Measurements on HgO4S (rhombic, Pmn21) find a density of 6.47 g/cm³ (293 K). Calculations on tetragonal HgO4S (I4_1/amd) with r2SCANh yield a calculated smallest direct band-gap energy E_g,dir of 3.43 eV, a ρ_calc of 6.28 g/cm3 and a formation energy ΔE_cp relative to the most competing phases of 66 meV/atom.
In experiments on F3La (P-3c1), the optical gap is 10.1 eV (295 K, synchrotron VUV absorption edge). Calculations on hexagonal F3La (P6_3/mmc) with HSE06 yield a calculated smallest direct band-gap energy E_g,dir of 9.47 eV.
Calculations on triclinic Pt3S3SeTl2 (P-1) with HSE06 yield a calculated smallest direct band-gap energy E_g,dir of 0.90 eV.
When Sc2O3 (Ia-3) is measured, the band gap is 5.7 eV. With HSE06, we obtain for Sc2O3 (R-3c) a calculated smallest direct band-gap energy E_g,dir of 6.18 eV.